Within HSE06, K3GdBr3Cl3 (R3) is found to have a theoretical VBM–CBM gap of 5.98 eV.
Within TASK, CaF2 (Fm-3m) (-1% uniaxial strain along [111]) is found to have a theoretical VBM–CBM gap of 10.48 eV. As measured, unstrained CaF2 (Fm-3m) has an optical gap of 11.2 eV (VUV reflectance).
Rb2LiSbBr6 (Fm-3m) was studied in HSE06, where its theoretical VBM–CBM gap equals 2.98 eV.
Within HSE06, Na5IO4Cl2 (Amm2) is found to have a theoretical VBM–CBM gap of 4.66 eV.
Within G0W0 with spin-orbit coupling, Ag3I6Sc (P31m) is found to have a theoretical VBM–CBM gap of 3.56 eV.
Within HSE06, FeNi (Pmmn) is found to have a theoretical VBM–CBM gap of 0.00 eV.
Within r2SCAN, Pr6N3S4Br (Pnma) (remark: 4f levels left out) is found to have a theoretical VBM–CBM gap of 1.51 eV.
Pd2PtTa (I-4m2) was studied in r2SCAN, where its theoretical VBM–CBM gap equals 0.00 eV.
fluorite-type BaBr2 (Fm-3m) was studied in r2SCAN, where its theoretical VBM–CBM gap equals 5.20 eV.
Within HSE06+D3, ScSbSe3 (P21/m) is found to have a theoretical VBM–CBM gap of 1.15 eV.
Al3Si2Tb2 (C2/m) was studied in r2SCAN (remark: 4f levels left out), where its theoretical VBM–CBM gap equals 0.00 eV. As measured, Al3Si2Tb2 (C2/m) has a band gap of 0 eV (metallic, no gap).
Within HSE06, CInTi2 (R3m) (on the lattice of MgTi2C) is found to have a theoretical VBM–CBM gap of 0.00 eV. As measured, unstrained CInTi2 (P63/mmc) has a band gap of 0 eV (a metal, no gap).
orthorhombic-I HfO2(010) (Pbca) (10.0 Å film) was studied in r2SCAN, where its theoretical VBM–CBM gap equals 4.34 eV. Experiment gives HfO2 (phase not stated) a band gap of 5.6 eV (approximate, gate dielectric).
LaNbSe4 (C2/c) was studied in PBEsol, where its theoretical VBM–CBM gap equals 0.00 eV.
B2 GaNi (Pm-3m) was studied in mBEEF, where its theoretical VBM–CBM gap equals 0.00 eV.
Cs2PaU2S6 (C2/m) was studied in HSE06, where its theoretical VBM–CBM gap equals 0.85 eV.
Mg2CdZnO4 (P3m1) (+2.4% biaxial strain in the (0001) plane) was studied in GW (G0W0@r2SCAN), where its theoretical VBM–CBM gap equals 2.34 eV.
Ag3AmS3 (R-3) was studied in HSE06, where its theoretical VBM–CBM gap equals 0.77 eV.
Within HSE06, CuCo4GaSe8 (F-43m) is found to have a theoretical VBM–CBM gap of 0.95 eV.
CrNa2Rh2Se6 (C2/m) was studied in HSE06, where its theoretical VBM–CBM gap equals 0.00 eV.
Within HSE06, AlCsF4 (P-62m) is found to have a theoretical VBM–CBM gap of 9.33 eV.
NiVO4 (Imma) (+2.4% biaxial strain in the (001) plane, other dimensions held) was studied in GAM, where its theoretical VBM–CBM gap equals 0.00 eV.
Within HSE06, Lu2C2N4O (C2/c) (-1.5% biaxial strain in the (001) plane, other dimensions held) is found to have a theoretical VBM–CBM gap of 4.91 eV.
Within HSE06, a disordered solid solution of GaAs0.036N0.964 (P6_3mc) is found to have a theoretical VBM–CBM gap of 2.66 eV.